- Zr5TiIn3 [P6_3/mcm]: r²SCAN atomic volume 22.0 Å³ per atom
- Cu2TeF6 [P-31m]: GGA-PBEsol atomic volume 13.4 Å³ per atom
- Sc3Pd2Ag [P4/mmm]: r2SCAN+rVV10 atomic volume 18.4 Å³ per atom
- Zn2NF [I-42d]: r²SCAN atomic volume 13.2 Å³ per atom
- ordered K0.5Rb0.5HF2 [I422], at 8 GPa: GGA-PBEsol atomic volume 12.0 Å³ per atom
- NiAs-type TiTe: GGA-PBEsol atomic volume 20.4 Å³ per atom [experiment: volume = 20.34 Å³/atom (diffraction)]
- ordered Hf0.5Zr1.5N2Se [Cm]: HSE atomic volume 15.1 Å³ per atom
- SnGe4Pb [P3m1]: GGA-PBEsol atomic volume 27.6 Å³ per atom
- ordered Sn0.5Ge2.5C [R3m]: PET-OMAD-S (machine-learned potential) atomic volume 18.4 Å³ per atom
- C15 TiCo2, +1% equibiaxial strain in (110): HSE atomic volume 11.8 Å³ per atom [experiment: unstrained TiCo2 (Fd-3m): volume = 12.55 Å³/atom (diffraction)]
- Mg4Pd2Ga3 [C2/m]: r²SCAN atomic volume 17.8 Å³ per atom
- RuAu2O5 [I4mm]: r2SCAN+D3(BJ) atomic volume 14.4 Å³ per atom
- W3Te4 [P6_3/m], +3% uniaxial strain parallel to [1-100]: GGA-PBEsol atomic volume 23.6 Å³ per atom
- Lu4Mn4B13C3 [Pm]: r²SCAN atomic volume 9.1 Å³ per atom
- Sr2ScWO6 [P2_1/c]: r2SCAN+U atomic volume 13.0 Å³ per atom
- Sc2TiPd9 [P4/mmm]: r²SCAN atomic volume 15.4 Å³ per atom